DFT results

ordered Hg₀.₅Cd₀.₅S₂ (space group P2₁/c, No. 14) by r2SCAN+rVV10 => bulk modulus 67 GPa
Hf6CuSn2 (space group P-62m) by r2SCAN meta-GGA => σ_abs/V for a small spherical nanoparticle in water at λ = 400–700 nm 17 μm²/μm³, σ_abs/V for a small spherical nanoparticle in water at λ = 700–1350 nm 5.5 μm²/μm³
ordered Sn₀.₇₅Ge₀.₂₅Se (space group R3m, No. 160) by PET-MAD-S 1.6 (machine-learned potential) (remark: without LO-TO splitting) => top zone-centre optical mode 172 1/cm
ordered CaGe₂As₀.₅P₁.₅ (space group Pm, No. 6), [010]–[001] shear strain: +6.75% by SOGGA => average DOS within approximately ±0.2 eV of the Fermi level 0.102 states/eV per atom
AlB2-type magnesium diboride (space group P6/mmm, No. 191) by r2SCAN meta-GGA => minimum B–B interatomic distance 1.77 Å, minimum Mg–B interatomic distance 2.49 Å
hafnium monosilicide contact to indium arsenide (001) by r2SCAN meta-GGA => specific interface energy γi 0.65 J/m²
SrCu₂O₄ (space group I4₁/a, No. 88), copper vacancy defect (Vac_Cu) by r2SCAN with HSE06 band edges (remark: further charges may be stable) => unpaired-spin count for q = +2 1, unpaired-spin count for q = +1 0.00, unpaired-spin count for q = -1 0.00
non-crystalline SiO₂-BaO-TiO₂ (molar ratio 50:33:17) by r2SCAN+rVV10 (remark: a learned potential made the glass) => density ρ 3.864 g/cm3, Young's modulus 57.171 GPa, ⟨CN_cation⟩ 5.464, bond length averaged over all bonds 2.245 Å, E_form -3.188 eV atom⁻¹
CsCo₂ScCl₈ (space group C2/m, No. 12) by r2SCAN+U+rVV10 => maximum integrated spin magnetization within an atomic sphere 2.57 μ_B
LuFe2O4 (space group P1) by r2SCAN+U => O 2p orbital occupancy per atom 5.1, O 2p-band center vs. VBM (occupied states) -4.29 eV
L12 Ag₃In, uniaxial strain ε = +1.2% along [111] by PET-OMat-S (machine-learned potential) => strain energy 0.679 meV per atom, axial stress under uniaxial loading (tensile positive) 0.936 GPa
NaCe₅Te₈ (space group I4̄, No. 82) by r2SCAN+rVV10 => EFG tensor eigenvalue Vzz for Na 0.54 ×10²¹ V/m², sodium electric field gradient (EFG) asymmetry parameter 0.00, Na NQCC (absolute value) 1.37 MHz, highest Na NQR frequency 0.684 MHz
ZnCoGeO4 (space group P4122) by r2SCAN+U => total magnetic moment per atom 0.00 μB per atom
Nb₂WMn (space group P4/mmm, No. 123) by r2SCAN meta-GGA => density ρ 10.8 g/cm3
Zn4V2O9 (space group P21), Si on V's site, site 2a at 0.36 0.19 0.52 by HSE06 hybrid DFT => acceptor ionization energy (1-/0) 0.57 eV, (1-/0) CTL below the CBM 3.42 eV
Cr2O3 (space group R-3c) by r2SCANh => site-resolved spin magnetic moment of Cr 2.40 μ_B [experiment: ordered moment 2.8 μB (for Cr, 4.2 K)]
AlSi₃N₅ (space group P2₁/m, No. 11) by r2SCAN meta-GGA => volume 10.7 Å³ per atom
Gd₇Cu₁₆TaO₃₂ (space group P2, No. 3) by r2SCAN+U (remark: the magnetic order is undecided) => total magnetic moment per atom 0.41 μB per atom
hexagonal Mn₃Ge (space group P6₃/mmc, No. 194) by HISS => average DOS within approximately ±0.2 eV of the Fermi level 0.430 states/eV per atom, near-EF spin polarization -57.57 %, largest atomic spin magnetic moment 4.433 μ_B [experiment: ordered moment 2.2 μB (hexagonal, breathing kagome, for Mn, 10 K, polarized neutron diffraction)]
La2MgO4 (space group I4/mmm), (101) surface, ending in MgO over O and, on the other side, ending in O over La by r2SCAN meta-GGA => mean specific surface energy 0.94 J/m², half the trace of the mean surface stress tensor (tensile positive) 0.6 N/m
Cd₅Hg₂STe₆ (space group Cm, No. 8), ε_biax = +1.2% in the (001) plane by DFT (PBEsol) => strain energy 1.413 meV per atom, avg. in-plane stress (+ = tension) 0.623 GPa
C8H12MnN2O4S (space group Pmc21) by HSE06 hybrid DFT => calculated band gap Eg 4.65 eV
GdPt₂Ge₂ (space group P4/nmm, No. 129), (100) surface plane, 8.5 Å thick by r2SCAN meta-GGA => E_surf 1.09 J/m²
Au₃Li (space group Fmmm, No. 69) by AM05 => average DOS within approximately ±0.4 eV of the Fermi level 0.238 states/eV per atom
Hf5Si3B (space group P63/mcm), (21-30) surface by r2SCAN meta-GGA => E_vac − EF 4.40 eV
BaNiH₆ (space group R3̄m, No. 166) by r2SCAN meta-GGA => energy above hull (E_hull) 0.0 meV per atom, atomisation energy per atom 2.93 eV atom⁻¹, density ρ 3.84 g/cm3
NiRuIr₂ (space group P4/mmm, No. 123) by r2SCAN meta-GGA => Ni 3d orbital occupancy per atom 8.7, centroid of the occupied Ni 3d PDOS (EF = 0) -2.12 eV, Ru 4d orbital occupancy per atom 7.1, centroid of the occupied Ru 4d PDOS (EF = 0) -3.46 eV, Ir 5d orbital occupancy per atom 7.9, centroid of the occupied Ir 5d PDOS (EF = 0) -3.67 eV
CsPaOBr₄ (space group C2/m, No. 12) by r2SCAN+rVV10 => minimum Pa–O interatomic distance 2.09 Å, minimum Pa–Br interatomic distance 2.75 Å, minimum Cs–Br interatomic distance 3.61 Å
Sr3Ga4Al2 (space group P-6m2) by r2SCAN meta-GGA => unscreened free-electron (Drude) plasma energy 3.58 eV, minimum unscreened plasma energy over polarizations 2.47 eV, first (lowest) plasmon energy 11.60 eV, localized surface plasmon resonance quality factor −ε1/ε2 at 633 nm 0.18, αs (opaque sample) 52 %, daylight transmission at 10 nm thickness 45 %
V₂WMn (space group P4/mmm, No. 123) by r2SCAN meta-GGA => reflectance at a wavelength of 450 nm 57 %, reflectance at a wavelength of 550 nm 56 %, reflectance at a wavelength of 633 nm 60 %, reflectance at a wavelength of 650 nm 60 %
LiVTe₂ (space group C2/m, No. 12), double counting: fixed, bands: r2scan, kelvin: 600 by r2SCAN+DMFT at 600 K with a fixed double counting => magnetic-ion character at the poorer band edge in DMFT, set to 0 if gapless or if a wide band determines the gap 0.00 %
hydrogen (space group Pa3̄, No. 205), pressurized to 3 GPa by r2SCAN+D3(BJ) (remark: without LO-TO splitting) => top zone-centre optical mode 4428 1/cm [experiment: H2 (P63/mmc) at ambient pressure: highest zone-centre phonon 4150 cm⁻¹ (coherent Raman spectroscopy of the Q1(0) vibron)]